compound, source, direction of the moments
"LiCoPO4 (Pnma, tilted slightly towards the 4.7 Å axis, at a low temperature, by neutron diffraction, on a single crystal)", experimental, along the 5.9 Å axis
"ScFe2 (P63/mmc, at room temperature, by x-ray diffraction, on a powder aligned in a magnetic field)", experimental, along c